{"formula": "VCu2Au3", "sg": "P4/mmm", "xc": "r2SCAN", "mean Bader charge (V) [e]": 1.13, "mean Bader charge (Cu) [e]": 0.34, "mean Bader charge (Au) [e]": -0.61}
{"formula": "monoclinic K2Cu2ThS4", "sg": "C2/m", "case": "conduction-band electrons", "xc": "HSE06 + SOC", "Seebeck coefficient at 600 K (doping 1e+18 per cm³) [μV/K]": -614, "Seebeck coefficient at 600 K (doping 1e+19 per cm³) [μV/K]": -416, "Seebeck coefficient at 600 K (doping 1e+20 per cm³) [μV/K]": -219, "Seebeck coefficient at 600 K (doping 1e+21 per cm³) [μV/K]": -52}
{"formula": "wolframite-type magnesium tungstate", "case": "free holes", "xc": "HSE06 + SOC", "Seebeck coefficient at 900 K (doping 1e+18 per cm³) [μV/K]": 867, "Seebeck coefficient at 900 K (doping 1e+19 per cm³) [μV/K]": 669, "Seebeck coefficient at 900 K (doping 1e+20 per cm³) [μV/K]": 470, "Seebeck coefficient at 900 K (doping 1e+21 per cm³) [μV/K]": 273}
{"formula": "rhombohedral In4GaPAs4", "sg": "R3m", "xc": "PET-OMat-S (machine-learned potential)", "lowest optical phonon at the zone centre (negative if imaginary) [cm⁻¹]": 33.39}
{"formula": "TiSi3", "sg": "Cmcm", "xc": "r2SCAN", "volume [Å³ per atom]": 15}
{"formula": "PbSi5", "sg": "C2/m", "xc": "optB88-vdW", "energy of formation [eV per atom]": 0.2}
{"formula": "wurtz-stannite copper zinc silicon sulfide", "xc": "r2SCAN", "energy above hull [meV/atom]": 0.0, "cohesive energy [eV/atom]": 3.90, "density [g/cm³]": 4.04, "lab value": "density = 3.94 g/cm³ (orthorhombic wurtz-stannite, observed)"}
{"formula": "Hg2SnP2Se", "sg": "I-4m2", "xc": "r2SCAN", "net moment [μB per atom]": 0.0}
{"formula": "Pb(IO3)2", "sg": "Pbcn", "xc": "r²SCAN+rVV10", "rms displacement along one axis at 298 K (Pb) [Å]": 0.114, "rms displacement along one axis at 298 K (I) [Å]": 0.087, "rms displacement along one axis at 298 K (O) [Å]": 0.117}
{"formula": "tetragonal Ca4ZnO5", "sg": "I4", "case": "neutral Ca monovacancy, Ca-rich growth conditions", "xc": "r2SCAN", "defect formation energy [eV]": 8.7}
{"formula": "coesite (SiO2)", "sg": "C2/c", "case": "As on Si's site, site 8f at 0.22 0.41 0.46", "xc": "r²SCAN with HSE06 band edges", "unpaired electrons (charge +1)": 0.00, "unpaired electrons (charge 0)": 1, "unpaired electrons (charge -1)": 0.00}
{"formula": "BaN", "sg": "C2/m", "xc": "r²SCAN+rVV10", "largest spin moment within a sphere [μB]": 0.23}
{"formula": "LiBiF6", "sg": "R-3", "xc": "r2SCAN", "electron Frohlich coupling": 4.94, "electron polaron binding [meV]": 261, "electron polaron mass [m_e]": 4.9, "mean longitudinal polar phonon [meV]": 49}
{"formula": "rhombohedral Ca2SeS", "sg": "R-3m", "xc": "r2SCAN", "bulk over shear modulus": 1.43, "longitudinal sound speed [km/s]": 5.81, "transverse sound speed [km/s]": 3.49, "mean sound speed [km/s]": 3.86, "Debye temperature [K]": 396, "minimum lattice thermal conductivity [W/(m K)]": 0.84}
{"formula": "tetragonal RbAl(NH2)4", "sg": "P4/n", "xc": "r²SCAN+rVV10 and r²SCAN", "electron Frohlich coupling": 3.00, "electron polaron binding [meV]": 118, "electron polaron mass [m_e]": 0.79, "mean longitudinal polar phonon [meV]": 38}
{"formula": "K2NiF4-type Ba2ZrS4", "xc": "HSE06", "computed band gap [eV]": 1.4}
{"formula": "orthorhombic Ca2ZnAl", "sg": "Amm2", "xc": "r2SCAN", "elastic constant (C44) [GPa]": 18.5, "elastic constant (C55) [GPa]": 32.6, "elastic constant (C66) [GPa]": 35.4}
{"formula": "LaMgAl3", "sg": "I4mm", "case": "spin-orbit: if heavy", "xc": "linear response in r²SCAN", "electron-phonon coupling λ": 0.35}
{"formula": "rhombohedral Ba2MgC6O6N6", "sg": "R-3", "case": "Li replacing Mg", "xc": "r²SCAN with HSE06 band edges", "remark": "further charges may be stable", "unpaired electrons (charge 0)": 1, "unpaired electrons (charge -1)": 0.00}
{"formula": "monoclinic Bi(SO4)F", "sg": "C2/m", "xc": "r2SCAN", "bulk modulus [GPa]": 68}
{"formula": "Sc5GaSb3", "sg": "Pnma", "xc": "r2SCAN", "states at the Fermi level [per eV per atom]": 0.74}
{"formula": "β-CuCNS", "sg": "P63mc", "case": "+0.5% (10-10) biaxial strain", "xc": "r2SCAN", "volume [Å³ per atom]": 17, "lab value": "unstrained CuCNS (Pbca): volume = 16.53 Å³/atom (diffraction)"}
{"formula": "monoclinic Rh4Ir5Pt", "sg": "C2/m", "xc": "r2SCAN", "interband ε2 (0.5 eV)": 221, "interband ε2 (0.75 eV)": 93, "interband ε2 (1 eV)": 58, "interband ε2 (1.25 eV)": 48, "interband ε2 (1.5 eV)": 42, "interband ε2 (2 eV)": 34}
{"formula": "tetragonal BaTi2Nb2O6", "sg": "P4/mmm", "xc": "r²SCAN+U", "electrons per atom (filled shells, Ba 5p)": 5.9, "band centre from the Fermi level (filled shells, Ba 5p) [eV]": -12.97, "electrons per atom (filled shells, Ti 3d)": 2.2, "band centre from the Fermi level (filled shells, Ti 3d) [eV]": -3.86, "electrons per atom (filled shells, Nb 4d)": 3.6, "band centre from the Fermi level (filled shells, Nb 4d) [eV]": -3.04}
{"formula": "monoclinic K2ZrTiO6", "sg": "Cm", "xc": "DD-r²SCANH", "computed band gap [eV]": 4.9}
{"formula": "LaMgMnSnO6", "sg": "Pc", "xc": "r²SCAN+U", "field gradient Vzz (Sn) [×10²¹ V/m²]": -9.00, "field gradient's asymmetry (Sn)": 0.26}
{"formula": "Y3MgO", "sg": "Pm-3m", "xc": "r2SCAN", "mean phonon frequency (Y) [cm-1]": 132, "mean phonon frequency (Mg) [cm-1]": 216, "mean phonon frequency (O) [cm-1]": 318}
{"formula": "tetragonal Sr2HfZrO6", "sg": "I4/m", "xc": "HSE06", "density [g/cm³]": 6.551, "mean distance to the nearest neighbour [Å]": 2.179, "lattice constant a [Å]": 5.750, "lattice constant c [Å]": 8.295, "mean distance from Hf to its 6 nearest neighbours [Å]": 2.068, "mean distance from Zr to its 6 nearest neighbours [Å]": 2.087}
{"formula": "tetragonal HfAu2", "sg": "I4/mmm", "xc": "r2SCAN", "remark": "elastically unstable", "elastic constant (C11) [GPa]": 177, "elastic constant (C12) [GPa]": 184, "elastic constant (C13) [GPa]": 131, "elastic constant (C33) [GPa]": 295, "elastic constant (C44) [GPa]": 63.7, "elastic constant (C66) [GPa]": 108}
{"formula": "monoclinic Mg8Pd2Si", "sg": "C2/m", "xc": "r2SCAN", "shear modulus [GPa]": 26.2, "Young's modulus [GPa]": 68.2, "Poisson ratio": 0.30, "density [g/cm³]": 3.43, "hydrostatic bulk modulus [GPa]": 54.9, "universal anisotropy index": 1.0}
{"formula": "rhombohedral CdZnTe2", "sg": "R3m", "case": "conduction-band electrons", "xc": "HSE06 + SOC", "Seebeck coefficient at 900 K (doping 1e+18 per cm³) [μV/K]": -367, "Seebeck coefficient at 900 K (doping 1e+19 per cm³) [μV/K]": -184, "Seebeck coefficient at 900 K (doping 1e+20 per cm³) [μV/K]": -73}
{"formula": "Zr2TiS3H3Br3", "sg": "Cm", "xc": "HSE06+D3(BJ)", "lowest optical phonon at the zone centre (negative if imaginary) [cm⁻¹]": 131.1}